Compound & Symmetry & Case & experiment & Theory & Atomic volume [Å³ per atom] \\
\hline
cubic WCo3 & Pm-3n & FM state & WCo3 (P63/mmc): volume 11.69 Å³/atom (diffraction) & r²SCAN & 11.8 \\
YAg2Zn2 & I4/mmm & - & - & r²SCAN & 19.2 \\